DFT results

Within GGA-PBE, Hf2O6Th (P4_2/mnm, No. 136) is found to have an atomic volume of 14 Å³ per atom.
RhRu (P4/mmm, No. 123) was studied in DFT-LDA, where its density of states N(E) averaged over approximately E_F ± 0.4 eV equals 1.116 states/eV per atom.
Cs3PoBr (P3m1) was studied in r2SCAN+rVV10, where its magnetic moment per atom equals 0.0 μB/atom.
CaCs2H4 (I4/mmm, No. 139) was studied in r2SCAN meta-GGA, where its ρ equals 3.13 g/cm^3 and its decomposition energy (negative if stable) equals -5 meV per atom.
Within r2SCAN meta-GGA, KTaO3 (Pm-3m) (+1.2% biaxial strain in the (001) plane) is found to have an atomic volume of 13 Å³ per atom. When unstrained KTaO3 (Pm-3m) is measured, the volume is 12.69 Å³/atom (298 K, diffraction).
F6Rb2Zr (P-3m1, No. 164) was studied in r2SCAN0, where its magnetic moment per atom equals 0.0 μB/atom.
Ag2CuFeO4 (P2/m, No. 10) was studied in r2SCAN+U, where its maximum atomic magnetic moment μ_max equals 4.00 μ_B.
Within PBEsol with the coupling to phonons, H2Hf2Pd (I4/mmm, No. 139) is found to have a Sommerfeld constant γ of 14.51 mJ/(mol K²).
Within r2SCAN+U, CoNiO6Te2 (P3, No. 143) is found to have an atomic volume of 14 Å³ per atom.
K4ZnAs2 (R-3m) (+2% biaxial strain in the (0001) plane, other dimensions held) was studied in PET-MAD-S 1.6 (machine-learned potential), where its lowest Γ-point phonon frequency excluding acoustic modes (imaginary reported as negative) equals 38.95 cm^-1.
Within GGA-PBEsol, rock-salt KCl (Fm-3m) is found to have an a-axis length of 6.247 Å, a ρ of 2.031 g/cm^3, a ⟨d_NN⟩ of 3.123 Å and a mean separation ⟨d⟩ between chlorine and its 6 closest neighbors of 3.123 Å. When it is measured, a = 6.293 Å (sylvite) and the density is 1984 kg/m³ (sylvine).
Cl4LiTl (C2/m, No. 12) was studied in the RPA on the volume (on PBEsol's orbitals), where its V_RPA equals 23.76 Å³ per atom.
AlCY (Cmcm, No. 63) was studied in r2SCAN+rVV10, from the optical spectrum, where its intraband plasma energy ħω_p equals 2.76 eV.
C2HfSi (P-4m2, No. 115) was studied in PW91, where its formation energy per atom equals 0.0 eV/atom.
Within HSE06 hybrid DFT, LiOH·H2O (Cm, No. 8) is found to have a calculated band-gap energy of 6.6 eV.
Within r2SCAN meta-GGA, VW2B4 (Immm) is found to have a ρ of 11.81 g/cm^3, a decomposition energy (negative if stable) of 25 meV per atom, an atomization energy per atom of 7.01 eV/atom and a DOS(E_F) of 0.36 per eV per atom.
IrRu5 (P-6m2, No. 187) was studied in DFT-LDA, where its density of states N(E) averaged over approximately E_F ± 0.2 eV equals 0.794 states/eV per atom.
Co3Li2NaO6 (C2/m, No. 12) was studied in PET-OMAD-S (machine-learned potential), where its G_H equals 94.89 GPa, its Young's modulus E in the Hill approximation equals 236.1 GPa, its highest zone-center phonon frequency of the computed cell equals 618.7 cm^-1, its enthalpy of mixing ΔH_mix from the R-3m end members LiCoO2 and NaCoO2 equals 23.61 meV per atom, its polycrystalline Poisson's ratio ν (Hill average) equals 0.244 and its polycrystalline longitudinal sound velocity equals 7.436 km s⁻¹.
Within GGA-PBE, FeCoPt2 (Pmmm) (remark: doubtful: the run may have ended in a false, metastable or unconverged electronic or spin state) is found to have a formation energy per atom of 0.0 eV/atom.
Within r2SCAN+rVV10, from the optical spectrum, ZrHSe (P-6m2) is found to have an intraband plasma energy ħω_p of 5.77 eV.
AlBN2 (R-3m, No. 166) was studied in PBE0@PBE, where its calculated band-gap energy equals 4.7 eV.
AsMn3P3Sr2 (Imm2, No. 44) was studied in r2SCAN meta-GGA, where its atomic volume equals 21 Å³ per atom.
Within r2SCAN meta-GGA, FeGd2Te4 (Fd-3m, No. 227) is found to have a ρ of 6.12 g/cm^3, a decomposition energy (negative if stable) of 105 meV per atom and an atomization energy per atom of 4.23 eV/atom.
Within r2SCAN meta-GGA, Na2CaSiO4 (P213) is found to have a magnetic moment per atom of 0.0 μB/atom.
CsMnSb (P4/nmm) was studied in r2SCAN meta-GGA, where its magnetic moment per atom equals 0.0 μB/atom.
Within GGA-PBE, AuCu3-type In3Y (under 6 GPa pressure) is found to have a density of states N(E) averaged over approximately E_F ± 0.2 eV of 0.443 states/eV per atom.
CuLi2S4V (P-42m, No. 111) was studied in HSE06 hybrid DFT, where its calculated band-gap energy equals 2.3 eV.
CrF6K3 (Fm-3m, No. 225) was studied in r2SCAN+U+rVV10, where its calculated band-gap energy equals 4.3 eV.
Within r2SCAN+rVV10, CoCl2 (Pnnm) is found to have a maximum atomic magnetic moment μ_max of 2.56 μ_B, a spontaneous magnetization of 0.00 T and an energetic preference for ferromagnetism over the lowest-lying alternative ordering of -43 meV per magnetic atom. In experiments on CoCl2 (R-3m), the ordered moment is 3 μB (for Co, neutron diffraction).
Within r2SCAN meta-GGA, PdSb6 (R-3, No. 148) (spin-unpolarized) is found to have a formation energy per atom of -0.1 eV/atom.
Within r2SCAN meta-GGA, Cu3Au-type Pt3Sc is found to have a formation energy per atom of -1.1 eV/atom. In the lab, it shows a formation enthalpy of -380 kJ/mol.
zircon-type AsO4Y was studied in r2SCAN+rVV10, where its calculated band-gap energy equals 4.9 eV.